r²SCAN run on LiPd [I41/amd] finished: volume = 13.8 Å³/atom; vs experimental value: LiPd (P-6m2): volume 13.85 Å³/atom (diffraction)
PBEsol run on Li5Zr2 [R-3m] finished: density = 2.685 g/cm³, mean distance to the nearest neighbour = 2.707 Å, lattice constant a = 4.790 Å, lattice constant c = 20.28 Å, mean distance from the Zr site to its 14 nearest neighbours = 3.096 Å